DFT results

We ran r2SCAN on monoclinic Ga₁₇Zn₁₁Cu (Cm, No. 8) and found that its Cu 3d contribution to N(EF) in states per eV per Cu atom is 0.089, its Zn 3d contribution to N(EF) in states per eV per Zn atom is 0.011, its Ga 4s contribution to N(EF) in states per eV per Ga atom is 0.10 and its Ga 4p contribution to N(EF) in states per eV per Ga atom is 0.27.

In experiments on OsNiBa2O6 (Fm-3m), the ordered moment is 2.13 μB (for Ni, 5 K, neutron powder diffraction in 45 kOe) and the ordered moment is 0.3 μB (for Os, 5 K, neutron powder diffraction in zero field). When double perovskite OsNiBa₂O₆ is calculated with r2SCAN+U, the nickel site moment is 1.75 Bohr magnetons, the osmium site moment is 0.91 Bohr magnetons and the oxygen site moment is 0.11 Bohr magnetons.

We ran r2SCAN on cubic MoV (Pm3̄m, No. 221) and found that its ΔEf is -0.13 eV/atom.

When P42/nmc ZrO2(100) on I-43d Bi4Si3O12(110) is calculated with r2SCAN+rVV10, the work per unit area to separate the interface into two free surfaces is 1.52 J m⁻², the shortest distance across the interface is 2.03 Å and the dipole potential step across the interface is -1.35 eV.

When rhombohedral CoCa₂Si (R3m, No. 160) is calculated with r2SCAN+rVV10, the unscreened plasma frequency is 3.09 eV, the r.m.s. Fermi speed is 3.36 ×10⁵ m/s, the ρλ is 18.9 ×10⁻¹⁶ Ω m², the minimum unscreened plasma frequency is 1.98 eV, the ħω_p (max) is 3.51 eV and the resistivity–mean free path product along the best axis is 15.1 ×10⁻¹⁶ Ω m².

When neutral Ag on the Al site (site 1 of 2) in tetragonal Al₂AgTi (I4̄m2, No. 119) (36-atom cell) is calculated with v2-sregTM, the near-Fermi-level density of states (DOS, window half-width ≈ 0.4 eV) is 0.811 states/eV per atom.

We ran r2SCAN on La2Ni3PtGe4 (P-4m2) and found that its La 5d contribution to N(EF) in states per eV per La atom is 0.59, its La 4f contribution to N(EF) in states per eV per La atom is 0.083, its Ni 3d contribution to N(EF) in states per eV per Ni atom is 0.60, its Pt 5d contribution to N(EF) in states per eV per Pt atom is 0.43, its Ge 4s contribution to N(EF) in states per eV per Ge atom is 0.041 and its Ge 4p contribution to N(EF) in states per eV per Ge atom is 0.33.

When tetragonal OsCeSi (P4/nmm, No. 129) is calculated with r2SCAN, the one-dimensional rms displacement of Ce atoms at 298 K is 0.081 Å, the one-dimensional rms displacement of Os atoms at 298 K is 0.069 Å and the one-dimensional rms displacement of Si atoms at 298 K is 0.077 Å.

We ran r2SCAN+rVV10 on C2/c ZrMo₂O₈ (001) covered by Fd3̄m Ge (110) and found that its work per unit area to separate the interface into two free surfaces is 0.837 J m⁻², its shortest distance across the interface is 1.81 Å and its dipole potential step across the interface is -0.584 eV.

We ran PET-OMat-S (machine-learned potential) on trigonal Al₂NbZr₃C₂ (P3m1, No. 156) and found that its lowest Γ-point phonon frequency excluding acoustic modes (imaginary reported as negative) is 68.59 1/cm.

We ran r2SCAN with HSE06 band edges on a substitutional N impurity at the O site in monoclinic RbH₂PO₃ (P2₁/c, No. 14) (site 4e at 0.33 0.13 0.76) and found that its (3+/1+) CTL above the VBM is 0.65 eV, its (3+/1+) CTL below the CBM is 7.45 eV, its (0/1-) CTL above the VBM is 3.90 eV and its (0/1-) CTL below the CBM is 4.20 eV.

When monoclinic SnY₆S₅ (C2/m, No. 12) is calculated with r2SCAN, the shear modulus is 51.7 GPa, the Young's modulus is 129 GPa, the Poisson's coefficient ν is 0.25, the density is 4.96 g/cm³, the B is 87.0 GPa and the universal anisotropy factor AU is 1.2.